Compound, Space group, Case, expt., Functional, Remark, Result
KCuTe2, #129, -, -, r²SCAN, -, magnetic moment per atom 0.00 μB/atom
LiHTe, #40, -, -, HSE06, doubtful, conduction-band effective mass 0.58 mₑ
Ag2BeSiSe4, I-4, -, -, r²SCAN, no self-trapped carrier was found, stabilisation energy of the self-trapped hole relative to the delocalised hole 0.00 eV
C4H8F4MoN2O4Zn, P3121, -, "volume 10.32 Å³/atom (153 K, diffraction)", r2SCAN+rVV10, -, atomic volume 9.9 Å3/atom
TaW5, #65, at 1.5 GPa, -, CHGNet 0.3.0 (machine-learned potential), without LO-TO splitting, top zone-centre optical mode 127 cm-1
Al2Si2O5(OH)4, #1, conduction electrons, -, HSE06 + SOC, -, thermoelectric power at 900 K and a carrier density of 1e+18 cm⁻³ -543 μV/K; thermoelectric power at 900 K and a carrier density of 1e+19 cm⁻³ -346 μV/K; thermoelectric power at 900 K and a carrier density of 1e+20 cm⁻³ -163 μV/K
Mg2TaN3, #36, hole transport, -, HSE06 + SOC, -, thermoelectric power at 600 K and a carrier density of 1e+18 cm⁻³ 770 μV/K; thermoelectric power at 600 K and a carrier density of 1e+19 cm⁻³ 572 μV/K; thermoelectric power at 600 K and a carrier density of 1e+20 cm⁻³ 375 μV/K; thermoelectric power at 600 K and a carrier density of 1e+21 cm⁻³ 184 μV/K
ordered Rb1.5Na0.5TlCl3, #12, -, -, r2SCAN+rVV10 shifted to the HSE06 gap, -, long-wavelength refractive index 1.74; clamped-ion dielectric permittivity ε(∞) 3.02; refractive index at 589 nm 1.77; double refraction at long wavelengths 0.015; Δn at 589 nm 0.016; Abbe number Vd 29
Mg2Hg4Se5S, #8, -0.75% biaxial strain in the (100) plane, -, PBEsol, -, lowest ω_opt(Γ) (< 0 if imaginary) 22.36 cm-1
AlSiS, #166, -, -, Boltzmann equation in r2SCAN+rVV10, -, r2SCAN BTE coherent share of κ_lat at 300 K 0.30 %; mean relative spectral width of the phonon modes at 300 K from Boltzmann transport theory at the r²SCAN level 0.52 %
Rh5CuZn6, Immm, -, -, r²SCAN, -, Rh 4d partial density of states at the Fermi level per eV per Rh atom 0.65; Cu 3d partial density of states at the Fermi level per eV per Cu atom 0.097; Zn 3d partial density of states at the Fermi level per eV per Zn atom 0.017
Ba5Ge3, P4/ncc, -, -, r²SCAN, -, intraband plasma frequency 0.74 eV; RMS Fermi velocity 2.36 ×10⁵ m/s; bulk resistivity × electron mean free path 218 ×10⁻¹⁶ Ω m²; minimum unscreened plasma frequency 0.62 eV; maximum plasma frequency 0.80 eV; ρ0λ along the best axis 194 ×10⁻¹⁶ Ω m²
Ni2As, #129, -, -, r²SCAN, -, Ni 3d orbital occupancy per atom 8.9; normalized first moment of the occupied Ni 3d projected density of states about EF -2.20 eV; As 4s orbital occupancy per atom 1.7; normalized first moment of the occupied As 4s projected density of states about EF -12.60 eV; As 4p orbital occupancy per atom 3.8; normalized first moment of the occupied As 4p projected density of states about EF -5.28 eV
sodium cuprate(III), #38, (104) slab, -, r2SCAN+U, may be polar, γ_surf 0.51 J/m^2
"F-43m AlP(110) on I-42d AgGaS2(110), fit 2", -, -, -, r2SCAN+rVV10 with dielectric-dependent hybrid r2SCAN band edges, this method missed its lab check, valence band offset of the film with respect to the substrate 0.21 eV; conduction band offset of the film with respect to the substrate 0.10 eV
scheelite-type YVO4, I41/a, "F on O's site, in the growth that favours it most", -, r2SCAN with HSE06 band edges, -, ΔEf(q = +1) with the Fermi energy at the VBM -2.30 eV; ΔEf(q = 0) with the Fermi energy at the VBM 0.58 eV
cubic rubidium hexafluorogermanate, #225, -, -, r²SCAN, -, F 2p orbital occupancy per atom 5.6; DOS-weighted average of E − E_VBM over occupied F 2p states -1.18 eV
V2Si2O7, #2, -, -, Boltzmann equation in the hybrid HSE06, -, HSE06 BTE fraction of phonon thermal conductivity arising from intermode tunneling at 300 K 7.07 %; mean fractional phonon linewidth ⟨Γ/ω⟩ at T = 300 K from HSE06 2.5 %
Ti3Al2O, #213, -, -, r²SCAN, -, modulus of elasticity in shear 112 GPa; elastic modulus (E) 271 GPa; Poisson's ratio (μ) 0.21; volumetric mass density 4.35 g/cm^3; bulk modulus (K) 158 GPa; AU 0.00
CsOH·3H2O, P21/c, K on Cs's site, -, r2SCAN+rVV10 with HSE06 band edges, -, number of unpaired electrons per defect of charge +1 1; number of unpaired electrons per defect of charge 0 0.00
ordered LaAl0.5In0.5O3, #148, -, -, SevenNet-0 (machine-learned potential), -, formation energy from the elements -2.90 eV per atom
SrPdCuSn2, #119, Sn-119 Moessbauer spectrometry, -, r²SCAN, -, "δIS (Sn, rel. to CaSnO3 or SnO2) 1.88 mm/s; Sn quadrupole splitting -0.94 mm/s; Vzz(Sn) 11.3 ×10²¹ V/m²; ηQ(Sn) 0.11"
TiPo, #194, -, -, optB88-vdW, -, electronic DOS in a window of about ±0.2 eV centered on the Fermi energy 0.875 states/eV per atom; mean Fermi speed 1.890 10⁵ m/s
FrSrSb, #129, -, -, r2SCAN+rVV10, -, atomic volume 48.0 Å3/atom